## monoclinic cesium yttrium iron sulfide (CsYFeS3) (P2_1/m)
r2SCAN+rVV10 results
energy above the convex hull: 31 meV atom⁻¹
E_coh: 4.84 eV atom⁻¹
mass density: 3.74 g cm⁻³

## Ruddlesden–Popper Sr3Ti2O7, substitutional vanadium on the titanium site
r2SCAN with HSE06 band edges results
zero-phonon line for hole capture in charge state 0: 2.28 eV
lattice reorganization energy λ (h⁺ capture, initial q = 0): 0.78 eV
avg. phonon energy (h⁺ capture at q = 0): 85 meV
E_em (radiative h⁺ capture, initial charge 0): 1.50 eV

## AlB2-type tungsten diboride
HSE06 results
cell volume per atom: 8.7 Å³ per atom
observed: volume 8.03 Å³/atom (diffraction)

## L12 TaRh3 (Pm-3m), uniaxially strained by -2.4% along [001]
HSE06 results
cell volume per atom: 14.1 Å³ per atom
observed: unstrained TaRh3 (Pm-3m): volume 14.38 Å³/atom (diffraction)

## orthorhombic manganese cobalt silicide (Mn2Co3Si) (Cmmm)
r2SCAN results
E_f: -0.33 eV atom⁻¹

## trigonal TiWS2Se2 (P-3m1)
r2SCAN results
near-Fermi-level density of states (DOS, window half-width ≈ 0.4 eV): 0.248 states/eV per atom

## orthorhombic Ru-Zn compound RuZn5 (Immm)
r2SCAN results
nearest-neighbour spacing d(Zn–Zn): 2.44 Å
d_NN(Ru–Zn): 2.62 Å

## Ge3SeS2 (P21/m)
r2SCAN with spin–orbit coupling results
remark: The undoped crystal's own electrons and holes change the coefficient by 10 μV/K or more up to 10¹⁸ per cm³ at 600 K and up to 10¹⁹ at 900 K, and the second set's often at heavier doping and lower temperature too. Those values, of which some even have their sign reversed, hang on the gap, and on giving electrons and holes the same relaxation time. r2SCAN usually makes a gap too narrow. HSE06 gives these bands a gap of 0.88 eV
Seebeck coefficient S (undoped, DOS scattering, 300 K): -917 μV/K
Seebeck coefficient S (undoped, DOS scattering, 600 K): -439 μV/K
Seebeck coefficient S (undoped, DOS scattering, 900 K): -254 μV/K

## triclinic MgTiSiO5 (P1)
r2SCAN results
effective hole mass along a direction tilted 10° from the normal to the b–c plane: 1.7 m_e
hole mass 14° off [011]: 3.7 m_e
hole mass 6° off [01−1]: 9.9 m_e

## orthorhombic silver magnesium vanadium oxide (AgMgVO4) (Pnma), point defect Vac_{Mg}
r2SCAN with HSE06 band edges results
remark: further charges may be stable
ZPL position for electron capture by a center of charge -1: 2.73 eV
reorganisation energy λ for electron capture by a centre of charge -1: 0.68 eV
mean phonon energy ħω for electron capture at q = -1: 63 meV
classical nonradiative multiphonon (NMP) barrier for electron capture in charge state -1: 1.54 eV
emission peak energy for radiative electron capture in charge state -1: 2.05 eV
spectral width of the emission at T = 300 K (e⁻ capture, initial q = -1): 0.53 eV

## hexagonal lanthanum aluminum vanadium selenide (La3AlVSe7) (P6_3), at T = 300 K
r2SCAN+rVV10 results
phonon frequency at 50% of cumulative κ_lat (grain size 100 nm): 38 cm⁻¹
phonon frequency at 90% of cumulative κ_lat (grain size 100 nm): 114 cm⁻¹

## C8H22Al2F2N2O8P2 (P-1)
r2SCAN+rVV10 results
d_NN(N–H): 1.04 Å
d_NN(H–C): 1.09 Å
d_NN(P–O): 1.51 Å
d_NN(Al–F): 1.66 Å

## triclinic Mn3(P2O7)2 (P1)
r2SCAN+U results
compression modulus: 40 GPa

## RbMnO4 (Pnma), electrons
HSE06 with spin–orbit coupling results
remark: The electrons are so heavy that they may hop rather than move in bands, which the calculation assumes
S at carrier concentration 1e+18 cm⁻³ and T = 600 K: -818 μV/K
S at carrier concentration 1e+19 cm⁻³ and T = 600 K: -619 μV/K
S at carrier concentration 1e+20 cm⁻³ and T = 600 K: -421 μV/K
S at carrier concentration 1e+21 cm⁻³ and T = 600 K: -226 μV/K

## tetragonal chromium iron cobalt silicide (CrFeCo4Si2) (P4/mmm), isolated Cu impurity
r2SCAN results
dilute heat of solution of Cu: 0.57 eV
dissolution energy of copper at saturation: 0.57 eV
volume change per Cu solute atom: -2.0 Å³
change in heat of solution ΔH_sol on going from the elemental reference to saturation: 0.00 eV

## monoclinic barium iron chloride (BaFe2Cl8) (C2/c)
r2SCAN+U+rVV10 results
cell volume per atom: 29.9 Å³ per atom

## AuCu5Sn5Bi (P1), neutral Cu-on-Sn antisite (site 2 of 5), 24-atom cell
AM05 results
near-Fermi-level density of states (DOS, window half-width ≈ 0.4 eV): 0.361 states/eV per atom

## tetragonal Ta-Rh-Ni-Au compound TaRhNiAu (I-4m2)
r2SCAN results
E_f: -0.32 eV atom⁻¹

## BaIrGa3 (Pm-3m)
r2SCAN results
remark: metallic, and in good metals electrons carry most of the heat
B/G ratio: 1.92
longitudinal wave velocity: 4.29 km/s
shear-wave speed c_s: 2.38 km/s
mean sound velocity v_m: 2.65 km/s
Debye temperature: 278 K
minimum lattice thermal conductivity: 0.63 W/m·K

## VCoNiRh (Pmmm)
r2SCAN results
spectral width of the hyperbolic regime: 0.00 eV
mean imaginary part of the interband dielectric function from 800 to 2500 nm: 53

## monoclinic yttrium gold silicide (Y2AuSi2) (C2/m)
r2SCAN results
magnetisation μ_0M: 0.067 T
spin polarization at E_F: -45 %

## LiTa3O8 (C2/c), (110) surface
band alignment in G0W0 (on r2SCAN's bands) results
remark: edges about 1.3 eV higher on a face of like energy
G0W0 ionization potential of the most stable surface: 10.34 eV
electron affinity χ of the lowest-energy surface from G_0W_0: 4.98 eV

## orthorhombic Zr-Ni-Ga compound ZrNi2Ga4 (Pnma)
r2SCAN results
density of states at the Fermi level: 0.40 per eV per atom

## amorphous Al67Hf33 oxide
r2SCAN+rVV10 results
remark: a learned potential made the glass
c_v (harmonic, 500 K): 0.547 J g⁻¹ K⁻¹
c_v (harmonic, 600 K): 0.572 J g⁻¹ K⁻¹